Q: What does DFT-r2SCAN give for NaCdPO4 (sodium cadmium phosphate) in Pnma?
A: The shear modulus is 37.5 GPa, the E is 98.5 GPa, the Poisson coefficient is 0.31, the D_calc is 4.29 g/cm3, the hydrostatic bulk modulus is 87.3 GPa and the universal anisotropy is 0.18.

Q: What does r²SCAN+rVV10 give for Ga(010) deposited on La2O3(0001) (remark: this method failed a lab check: a work of adhesion's change between two substrates)?
A: The work of separation W_sep is 0.93 J/m², the W_adh (upper limit 2 × metal surface energy) is 0.93 J/m² and the contact angle is 107 degrees.

Q: What does DFT-HSE06 give for an O self-interstitial in La2Zr2O7 (lanthanum zirconate) in C2/m (remark: further charges may be stable)?
A: The (0/−2) thermodynamic transition level above the valence band edge is 2.89 eV and the (0/−2) thermodynamic transition level below the conduction band edge is 2.75 eV.

Q: What does mBEEF give for CdAl2S4 (cadmium thioaluminate) in I4/m?
A: The formation energy is -1.1 eV per atom.

Q: What does DFT-r2SCAN give for Sr4PdTi3O12 in P-1?
A: The Sr-projected mean phonon frequency is 129 cm⁻¹, the Pd-projected mean phonon frequency is 273 cm⁻¹, the Ti-projected mean phonon frequency is 299 cm⁻¹ and the O-projected mean phonon frequency is 396 cm⁻¹.

Q: What does r²SCAN+rVV10 give for PtRhTe3 in R-3m?
A: The elastic tensor component C11 is 123 GPa, the elastic tensor component C12 is 66.6 GPa, the elastic tensor component C13 is 40.9 GPa, the elastic tensor component C33 is 65.5 GPa, the elastic tensor component C44 is 25.2 GPa and the elastic tensor component C14 is 12.2 GPa.

Task: estimate the r²SCAN+rVV10 result for ZnGeAs2(110) grown on SiGe(110).
Answer: work of separation W_sep 2.33 J/m², shortest interatomic distance across the interface 2.36 Å and interface dipole -0.255 eV

Q: What does DFT-r2SCAN give for scheelite-type europium orthovanadate?
A: The shear modulus is 58.6 GPa, the E is 154 GPa, the Poisson coefficient is 0.31, the D_calc is 5.99 g/cm3, the hydrostatic bulk modulus is 138 GPa and the universal anisotropy is 0.35.
Measurements on it find a bulk modulus of 135 GPa (powder, high-pressure XRD in methanol-ethanol-water).

Task: estimate the r²SCAN+rVV10 result for C10H18Cl3EuN2O5 in P-1.
Answer: average Bader volume of N 13.5 Å^3, average Bader volume of H 3.9 Å^3, average Bader volume of Eu 15.3 Å^3, average Bader volume of C 10.4 Å^3, average Bader volume of O 17.4 Å^3 and average Bader volume of Cl 33.1 Å^3

Task: estimate the DFT-PBEsol result for Cr2TiTe4 in C2/m.
Answer: ρ(300 K) 100 μΩ cm

Q: What does r²SCAN+rVV10 give for Zn(0001) deposited on Mo2C(101)?
A: The work of separation W_sep is 2.58 J/m², the W_adh (upper limit 2 × metal surface energy) is 1.15 J/m², the contact angle is 0 degrees and the interfacial spacing d is 1.65 Å.

Task: estimate the DFT-PBEsol result for AgAlSe2 in P3m1 (+0.75% uniaxial strain along [1-100]).
Answer: lowest ω_opt(Γ) (< 0 if imaginary) 51.97 cm⁻¹

Q: What does DFT-r2SCAN give for the (01-15) surface plane of Sc2TeSe in R3m?
A: The surface energy γ is 0.6 J/m².

Task: estimate the DFT-r2SCAN result for Ti2MnFe3 in P63/mmc.
Answer: imaginary dielectric function ε2 (interband only) at 3 eV 17 and imaginary dielectric function ε2 (interband only) at 5 eV 7.7

Task: estimate the DFT-r2SCAN result for TaNb2C3 in C2/m.
Answer: reflection dip wavelength λ_dip 440 nm and R at the reflectance dip 31 %

Task: estimate the r²SCAN+rVV10 result for Pb5SnO8 in P21212.
Answer: volume 18 Å³/atom

Task: estimate the DFT-r2SCAN result for TiNb3Mn4 in P4/mmm.
Answer: absorption cross section per particle volume (C_abs/V) for a small sphere immersed in water, 400 to 700 nm 6.8 μm²/μm³ and absorption cross section per particle volume (C_abs/V) for a small sphere immersed in water, 700 to 1350 nm 2.7 μm²/μm³

Q: What does r²SCAN+U give for Ba2Co(AsO4)2 in P-1 (for T = 300 K)?
A: The phonon thermal conductivity in the a direction inside one 100 nm grain is 1.9 W/m-K, the b-axis κph within one 100 nm crystallite is 1.4 W/m-K and the lattice thermal conductivity κL of an individual 100 nm crystallite along the c axis is 1.2 W/m-K.

Q: What does r²SCAN+rVV10 give for C9H3Co2FO6 in C2/c?
A: The elastic tensor component C11 is 34.8 GPa, the elastic tensor component C12 is 35.5 GPa, the elastic tensor component C13 is 34.2 GPa, the elastic tensor component C22 is 185 GPa, the elastic tensor component C23 is 55.1 GPa and the elastic tensor component C33 is 136 GPa.

Task: estimate the HSE06 + spin-orbit coupling result for p-type carriers in SiPN3 in P21.
Answer: thermoelectric power (TEP) at 300 K with doping of 1e+18 per cubic centimetre 660 uV/K, thermoelectric power (TEP) at 300 K with doping of 1e+19 per cubic centimetre 462 uV/K, thermoelectric power (TEP) at 300 K with doping of 1e+20 per cubic centimetre 270 uV/K and thermoelectric power (TEP) at 300 K with doping of 1e+21 per cubic centimetre 112 uV/K

Q: What does DFT-r2SCAN give for Sc2PdPt in Fm-3m?
A: The volume is 18 Å³/atom.

Task: estimate the r²SCAN+U result for NiCo2RhO6 in R3.
Answer: 3d-projected local density of states at the Fermi level per eV per nickel atom 0.094, 3d-projected local density of states at the Fermi level per eV per cobalt atom 0.20, 4d-projected local density of states at the Fermi level per eV per rhodium atom 1.24 and 2p-projected local density of states at the Fermi level per eV per oxygen atom 0.23

Q: What does DFT-r2SCAN give for a Bi atom occupying a Pb lattice site (site 3 of 3) in Pb3Sn2S4Se in C2 (1/15 substitution)?
A: The a-axis lattice constant is 7.302 Å, the unit-cell parameter b is 20.98 Å, the lattice parameter c is 4.265 Å, the average distance from the dopant site to its 6 nearest neighbors is 2.874 Å and the volume change per atom is 0.922 %.

Task: estimate the DFT-r2SCAN result for YO (yttrium monoxide) in R-3m.
Answer: real dielectric function ε1(633 nm) 1.7 and imaginary part of the dielectric function at 633 nm 10